Calculated properties

When Ta2MoPt (P4/mmm) is calculated with r2SCAN, the reflectance at 450 nm is 59 %, the reflectance at 550 nm is 64 %, the reflectance at 633 nm is 64 % and the reflectance at 650 nm is 62 %.
We ran r2SCAN on RaSrNb4N8 (P-31m) and found that its formation enthalpy is -1.22 eV atom⁻¹.
When the (010) surface of Ba2GeO2S2 (P21/m) (15.3 Å film) is calculated with PBEsol, the CBM depth below vacuum is 2.78 eV.
We ran PBEsol with spin–orbit coupling on TiIrGa (P-62m) and found that its a-axis resistivity at 300 K is 86 uOhm cm and its ρ (I ∥ c) at 300 K is 150 uOhm cm.
When Sn replacing Ge in BaPdSiGe2 (I4mm) (substituted fraction x = 1/10) is calculated with MS-B86bl (remark: doubtful: it includes the strain energy of another functional's geometry), the energy of substitution is 0.10 eV.
We ran r2SCAN on CaIn2P2 (P6_3/mmc) (600 K) and found that its frequency below which phonons contribute 50% of κ_L in 100 nm grains is 61 cm⁻¹ and its frequency below which phonons contribute 90% of κ_L in 100 nm grains is 163 cm⁻¹.
We ran vdW-DF-cx on VMn2 (I4/mmm) and found that its V/N is 11.2 Å³ per atom.
We ran HSE06 on a (110)-oriented Rh3CoGa4 surface (P4/mmm) (10.5 Å thick layer) and found that its density of states within about 0.2 eV of the Fermi energy is 0.279 states/eV per atom, its spin polarization near the Fermi level is 9.56 % and its highest spin magnetic moment among all atomic sites is 1.708 Bohr magnetons.
We ran r2SCAN on ordered Pd2Sb0.5As0.5 (Cmc2_1) and found that its ε″ (interband, 0.5 eV) is 93, its ε″ (interband, 0.75 eV) is 63, its ε″ (interband, 1 eV) is 43, its ε″ (interband, 1.25 eV) is 36, its ε″ (interband, 1.5 eV) is 30 and its ε″ (interband, 2 eV) is 18.
We ran HSE06 with spin–orbit coupling on CuAs3O8 (C2/m) and found that its 600 K intrinsic carrier concentration is 3e+16 cm^-3 and its 900 K intrinsic carrier concentration is 1.1e+18 cm^-3.
When vanadium(II) selenide (VSe) (P6_3/mmc) is calculated with TM (remark: not the ground state), the calculated bandgap energy is 0.00 eV.
We ran r2SCAN+rVV10 on KLiHgBr4 (P21/m) and found that its mean Bader charge on potassium atoms is 0.87 e, its mean Bader charge on lithium atoms is 0.89 e, its mean Bader charge on mercury atoms is 0.71 e and its mean Bader charge on bromine atoms is -0.62 e.
When In2GaSn (P4/mmm) is calculated with r2SCAN+rVV10, the modulus of rigidity is 7 GPa and the tensile modulus is 19 GPa.
We ran PBEsol on Co4AgZn5 (C222_1) and found that its V/N is 12.5 Å³ per atom.
When an O vacancy in non-crystalline Si0.3636N0.1818O0.4545 (⟨…⟩ over sites) is calculated with HSE06 (remark: this method missed its lab check in oxides; a learned potential made the glass; HSE06 spreads holes too much in silica), the E_t − E_V, vertical transition +2 → +1 is 3.79 eV, the E_CBM − ε_vert(+2→+1) is 1.67 eV, the E_t − E_V, vertical transition +1 → 0 is 2.10 eV, the E_CBM − ε_vert(+1→0) is 3.44 eV, the E_t − E_V, vertical transition -1 → 0 is 2.79 eV and the E_CBM − ε_vert(-1→0) is 2.64 eV.
We ran r2SCAN on ScZnGaO4 (Imma) and found that its hole eff. mass (directional harmonic avg.) is 1.335 m_0.
When SrTiGeO5 (P2_1/c) is calculated with r2SCAN, the E_above_hull is 0.0 meV/atom, the cohesive energy of the solid is 5.93 eV atom⁻¹ and the volumetric mass density is 4.67 g/cm³.
We ran r2SCAN on In4GaPAs4 (Imm2) (uniaxial strain ∥ [010]: -2.4%) (remark: without LO-TO splitting) and found that its highest phonon wavenumber at q = 0 (without LO–TO splitting) is 325 cm⁻¹.
When Sc3MgN (C2/m) is calculated with r2SCAN, the formation enthalpy is -0.84 eV atom⁻¹.
When Ag6Au5Sn (Immm) is calculated with r2SCAN, the plasma energy ħω_p is 6.80 eV, the RMS Fermi velocity is 10.9 ×10⁵ m/s, the product of resistivity and mean free path is 12.0 ×10⁻¹⁶ Ω m², the ω_p,min is 5.96 eV, the plasma frequency along the direction where it is highest is 7.48 eV and the figure of merit ρλ along the optimal transport axis is 10.1 ×10⁻¹⁶ Ω m².
We ran HSE06 on Na6MnF12 (P-1) and found that its magnitude of the largest Mn magnetic moment within atomic spheres is 2.54 Bohr magnetons and its magnitude of the largest F magnetic moment within atomic spheres is 0.48 Bohr magnetons.
We ran HSE06 on the (010) surface of BaMoO4 (C2/m) (ending in half a plane of O over Ba, Mo (out of MoO2), 2 O (out of MoO2), half a plane of O and Ba2Mo2O4, from the bulk band edges) and found that its VBM depth below vacuum is 8.02 eV.
We ran AM05 on BaZn2Sb (P4mm) and found that its formation enthalpy is -0.19 eV atom⁻¹.
We ran the study of doping limits (r2SCAN, against HSE06's band edges) on BeCN2 (I-4m2) and found that its depth of the n-type pinning level below the bottom of the conduction band is 1.47 eV, its VBM-referenced Fermi energy at the hole-doping limit is 0.64 eV and its larger of the n-type and p-type doping limits is 1.47 eV.
When LaRuGeN (P4/nmm) is calculated with r2SCAN, the stiffness coefficient c11 is 185 GPa, the stiffness coefficient c12 is 94.1 GPa, the stiffness coefficient c13 is 126 GPa, the stiffness coefficient c33 is 264 GPa, the stiffness coefficient c44 is 70.5 GPa and the stiffness coefficient c66 is 57.1 GPa.
When KAg2SbS3 (P-1) is calculated with r2SCAN, the unit cell dimension a is 6.789 Å, the lattice parameter b is 9.431 Å, the c lattice constant is 10.990 Å, the lattice angle α is 91.05 deg, the interaxial angle β is 92.98 deg and the interaxial angle gamma is 90.34 deg.
We ran r2SCAN on Fe8Ge (I4/mmm) and found that its magnetic moment on the germanium atom is -0.10 Bohr magnetons.
When BaIr2GaP (I4mm) is calculated with r2SCAN, the modulus of rigidity is 52.5 GPa, the tensile modulus is 129 GPa, the Poisson's ratio (μ) is 0.23, the volumetric mass density is 9.97 g/cm³, the inverse volume compressibility is 67.9 GPa and the A^U is 1.5.
When niobium monoarsenide (NbAs) (I4_1md) (+1% equibiaxial strain in (110)) is calculated with vdW-DF3-opt2, the V/N is 17.7 Å³ per atom. When unstrained NbAs (I41md) is measured, the volume is 17.39 Å³/atom (diffraction).
We ran HSE06 with spin–orbit coupling on the Al0.75In0.25As/Ga0.4375In0.5625As heterojunction, pseudomorphic on InP(001) and found that its conduction-band edge of Ga0.4375In0.5625As above that of Al0.75In0.25As is -0.816 eV, its valence-band edge of Al0.75In0.25As above that of Ga0.4375In0.5625As is -0.336 eV, its calculated band gap E_g of Al0.75In0.25As is 1.753 eV and its calculated band gap E_g of Ga0.4375In0.5625As is 0.601 eV.
We ran r2SCAN on NaBiP4O12 (P2_1/c) and found that its effective mass of holes at 18° to the ab-plane normal is 12 m_0, its hole mass along the b-axis is 12 m_0 and its valence-band hole effective mass at an angle of 18° to a is 40 m_0.
We ran r2SCAN on V5Ge2Si (I4/mcm) and found that its V 3d partial density of states at the Fermi level per eV per V atom is 0.65, its Ge 4s partial density of states at the Fermi level per eV per Ge atom is 0.005, its Ge 4p partial density of states at the Fermi level per eV per Ge atom is 0.074 and its Si 3p partial density of states at the Fermi level per eV per Si atom is 0.054.